Ag6ZnSn (space group P-1) by r²SCAN → average volume per atom 18.4 Å³ per atom
ilmenite-type ZnGeO3 (space group R-3) by SOGGA11-X → calculated min. direct gap 6.776 eV
LaY3Al4O12 (space group R32) by HSE → calculated VBM–CBM gap 6.51 eV
CrPO4F (space group C2/c) by PBEsol+DMFT → maximum long-time d-shell magnetic moment in the paramagnetic phase 2.010 μB, max. instantaneous d moment 2.315 μB
YSc2Sb (space group Cmcm) by r²SCAN+rVV10 → magnetization M 0.00 μB/atom
W2TiSi2C5 (space group P3m1) by HSE → electronic density of states near the Fermi level (within about 0.2 eV) 0.365 states/eV per atom
DyCuAl (space group P-62m) by r²SCAN → electronic density of states near the Fermi level (within about 0.2 eV) 1.078 states/eV per atom, spin polarisation of the electronic states near the Fermi level -47.50 %, largest local spin magnetic moment μ_spin 4.914 μB
a-Si4N2O5, antimony incorporated on the silicon site (SbSi), mean over sites by HSE (remark: this method failed its lab check in oxides; a learned potential made the glass; HSE06 spreads holes too much in silica) → effective correlation energy U_eff at q = 0 0.30 eV
Sr2MnNbO6 (space group C2/m) by r²SCAN+U → average Bader volume of Sr 15.9 Å³, average Bader volume of Mn 7.7 Å³, average Bader volume of Nb 8.7 Å³, average Bader volume of O 12.9 Å³
TeO2 (space group C2) by r²SCAN (remark: doubtful: it relaxed to a cell whose proportions differ from the given one's by over 8%) → lowest optical phonon frequency at Γ (imaginary shown as negative) 103.7 cm^-1, orientationally averaged electronic relative permittivity ε_r,∞ 4.491, directionally averaged long-wavelength refractive index 2.119; vs experimental value: TeO2 (P41212): refractive index = 2.27 (at 633 nm); TeO2 (alpha, tetragonal paratellurite, P41212): electronic permittivity = 5.38 (single crystal, along c, 300 K, FT-IR reflectance)
NbSn2 (space group Fddd) by r²SCAN → plasma energy ħω_p 3.3 eV, root-mean-square Fermi velocity 0.42 ×10⁶ m/s, spin-summed Fermi-level DOS 0.52 per eV per atom, electron-phonon interaction constant λ_el-ph 1.37, transport EPC parameter 1.44, phonon energy at which the cumulative transport electron-phonon coupling reaches half its total 4.6 meV
α-PbF2 (space group Pnma) by r²SCAN → high-frequency relative permittivity 3.43, ionic permittivity 36.5, index of refraction 1.85, linear birefringence 0.034, electronic zero-frequency reflectivity R(0) 0.089, optical polarizability 5.12 Å³ per formula unit; vs experimental value: refractive index = 1.847 (at 589 nm, 9-coordinate polymorph); PbF2 (fluorite, Fm-3m): electronic permittivity = 2.9 (approximate value)
C9H16O4 (space group C2/c) by r²SCAN+rVV10 → formation enthalpy -0.45 eV atom⁻¹
C14H20FNOS (space group P21) by r²SCAN+rVV10 → splitting of the top two valence bands 0.00 eV
Ti4GaGeN2 (space group P-6m2) by r²SCAN → imaginary dielectric function ε_2 (interband only) at 0.5 eV 78, imaginary dielectric function ε_2 (interband only) at 0.75 eV 43, imaginary dielectric function ε_2 (interband only) at 1 eV 35, imaginary dielectric function ε_2 (interband only) at 1.25 eV 25, imaginary dielectric function ε_2 (interband only) at 1.5 eV 21, imaginary dielectric function ε_2 (interband only) at 2 eV 21
a-La2O3, selenium incorporated on the oxygen site (SeO), mean over sites by HSE (remark: this method missed its lab check; a learned potential made the glass) → vertical defect level above E_v, charge state +2 to +1 4.34 eV, vertical (Franck–Condon) +2 → +1 transition level below the CBM 0.36 eV, vertical defect level above E_v, charge state +1 to 0 2.83 eV, vertical (Franck–Condon) +1 → 0 transition level below the CBM 1.88 eV, vertical defect level above E_v, charge state 0 to +1 0.16 eV, vertical (Franck–Condon) 0 → +1 transition level below the CBM 4.54 eV